{"compound": "cryolite-type Na3NiF6", "method": "r2SCAN+U", "C_V,m at 50 K [J/(mol K)]": 42, "C_V,m at 100 K [J/(mol K)]": 110, "C_V,m at 200 K [J/(mol K)]": 187, "C_V,m at 298 K [J/(mol K)]": 216, "C_V,m at 600 K [J/(mol K)]": 240, "C_V,m at 1000 K [J/(mol K)]": 246}
{"compound": "NdMn2O5", "space_group": "Pbam", "method": "r2SCAN+U", "C_V,m at 50 K [J/(mol K)]": 15.2, "C_V,m at 100 K [J/(mol K)]": 49.6, "C_V,m at 200 K [J/(mol K)]": 112.8, "C_V,m at 298 K [J/(mol K)]": 148.8, "C_V,m at 600 K [J/(mol K)]": 184.0, "C_V,m at 1000 K [J/(mol K)]": 193.6}
{"compound": "tetragonal MnSb2O4", "space_group": "P42/mbc, no. 135", "method": "r2SCAN+U", "C_V,m at 50 K [J/(mol K)]": 35.0, "C_V,m at 100 K [J/(mol K)]": 72.8, "C_V,m at 200 K [J/(mol K)]": 118.3, "C_V,m at 298 K [J/(mol K)]": 141.4, "C_V,m at 600 K [J/(mol K)]": 164.5, "C_V,m at 1000 K [J/(mol K)]": 170.8}
{"compound": "orthorhombic BaAg2GeSe4", "space_group": "I222, no. 23", "method": "r2SCAN+rVV10", "C_V,m at 50 K [J/(mol K)]": 98.4, "C_V,m at 100 K [J/(mol K)]": 151.2, "C_V,m at 200 K [J/(mol K)]": 183.2, "C_V,m at 298 K [J/(mol K)]": 192.0, "C_V,m at 600 K [J/(mol K)]": 197.6, "C_V,m at 1000 K [J/(mol K)]": 199.2}
{"compound": "orthorhombic GePS", "space_group": "Pnna, no. 52", "method": "r2SCAN+rVV10", "C_V,m at 50 K [J/(mol K)]": 15.9, "C_V,m at 100 K [J/(mol K)]": 33.6, "C_V,m at 200 K [J/(mol K)]": 56.1, "C_V,m at 298 K [J/(mol K)]": 65.1, "C_V,m at 600 K [J/(mol K)]": 72.3, "C_V,m at 1000 K [J/(mol K)]": 73.8}
{"compound": "tetragonal ZrFe4Al8", "space_group": "I4/mmm, no. 139", "method": "DFT-r2SCAN", "C_V,m at 50 K [J/(mol K)]": 30, "C_V,m at 100 K [J/(mol K)]": 126, "C_V,m at 200 K [J/(mol K)]": 242, "C_V,m at 298 K [J/(mol K)]": 282, "C_V,m at 600 K [J/(mol K)]": 313, "C_V,m at 1000 K [J/(mol K)]": 320}
{"compound": "orthorhombic NaFeF3", "space_group": "Pnma, no. 62", "method": "r2SCAN+U", "C_V,m at 50 K [J/(mol K)]": 22.5, "C_V,m at 100 K [J/(mol K)]": 59.0, "C_V,m at 200 K [J/(mol K)]": 97.0, "C_V,m at 298 K [J/(mol K)]": 110.0, "C_V,m at 600 K [J/(mol K)]": 121.0, "C_V,m at 1000 K [J/(mol K)]": 123.5}
{"compound": "colusite Cu13Ge3WS16", "method": "DFT-r2SCAN", "C_V,m at 50 K [J/(mol K)]": 214, "C_V,m at 100 K [J/(mol K)]": 439, "C_V,m at 200 K [J/(mol K)]": 667, "C_V,m at 298 K [J/(mol K)]": 742, "C_V,m at 600 K [J/(mol K)]": 802, "C_V,m at 1000 K [J/(mol K)]": 815}
{"compound": "monoclinic NaCuO2", "space_group": "C2/m, no. 12", "method": "DFT-r2SCAN", "C_V,m at 50 K [J/(mol K)]": 10.8, "C_V,m at 100 K [J/(mol K)]": 33.2, "C_V,m at 200 K [J/(mol K)]": 62.4, "C_V,m at 298 K [J/(mol K)]": 77.2, "C_V,m at 600 K [J/(mol K)]": 92.8, "C_V,m at 1000 K [J/(mol K)]": 97.2}
{"compound": "monoclinic Hg3ZrS2Cl6", "space_group": "P21/c, no. 14", "method": "r2SCAN+rVV10", "C_V,m at 50 K [J/(mol K)]": 124, "C_V,m at 100 K [J/(mol K)]": 198, "C_V,m at 200 K [J/(mol K)]": 260, "C_V,m at 298 K [J/(mol K)]": 280, "C_V,m at 600 K [J/(mol K)]": 294, "C_V,m at 1000 K [J/(mol K)]": 298}
{"compound": "monoclinic SiTe2", "space_group": "P21/c, no. 14", "method": "r2SCAN+rVV10", "C_V,m at 50 K [J/(mol K)]": 33.0, "C_V,m at 100 K [J/(mol K)]": 48.0, "C_V,m at 200 K [J/(mol K)]": 63.3, "C_V,m at 298 K [J/(mol K)]": 68.7, "C_V,m at 600 K [J/(mol K)]": 73.2, "C_V,m at 1000 K [J/(mol K)]": 74.1}
{"compound": "triclinic CuV2O6", "space_group": "P-1, no. 2", "experiment": "heat capacity = 175.1 J/(mol K) (powder, 320 K, DSC)", "method": "DFT-r2SCAN", "C_V,m at 50 K [J/(mol K)]": 25.2, "C_V,m at 100 K [J/(mol K)]": 66.6, "C_V,m at 200 K [J/(mol K)]": 127.8, "C_V,m at 298 K [J/(mol K)]": 162.0, "C_V,m at 600 K [J/(mol K)]": 202.5, "C_V,m at 1000 K [J/(mol K)]": 216.0}
{"compound": "orthorhombic Hg2CdTe2S", "space_group": "Cmc21, no. 36", "method": "r2SCAN+rVV10", "C_V,m at 50 K [J/(mol K)]": 79.8, "C_V,m at 100 K [J/(mol K)]": 117.0, "C_V,m at 200 K [J/(mol K)]": 139.2, "C_V,m at 298 K [J/(mol K)]": 144.6, "C_V,m at 600 K [J/(mol K)]": 148.2, "C_V,m at 1000 K [J/(mol K)]": 149.4}
{"compound": "Zn2InTaN4", "space_group": "Pmn21", "method": "DFT-r2SCAN", "C_V,m at 50 K [J/(mol K)]": 31.2, "C_V,m at 100 K [J/(mol K)]": 72.8, "C_V,m at 200 K [J/(mol K)]": 122.4, "C_V,m at 298 K [J/(mol K)]": 152.0, "C_V,m at 600 K [J/(mol K)]": 184.0, "C_V,m at 1000 K [J/(mol K)]": 193.6}
{"compound": "BaMg2BiSb", "space_group": "P3m1", "method": "r2SCAN+rVV10", "C_V,m at 50 K [J/(mol K)]": 53.5, "C_V,m at 100 K [J/(mol K)]": 90.5, "C_V,m at 200 K [J/(mol K)]": 113.5, "C_V,m at 298 K [J/(mol K)]": 119.5, "C_V,m at 600 K [J/(mol K)]": 123.5, "C_V,m at 1000 K [J/(mol K)]": 124.0}
{"compound": "BaAg2GeS4", "space_group": "I222", "method": "DFT-r2SCAN", "C_V,m at 50 K [J/(mol K)]": 77.6, "C_V,m at 100 K [J/(mol K)]": 127.2, "C_V,m at 200 K [J/(mol K)]": 170.4, "C_V,m at 298 K [J/(mol K)]": 184.8, "C_V,m at 600 K [J/(mol K)]": 195.2, "C_V,m at 1000 K [J/(mol K)]": 198.4}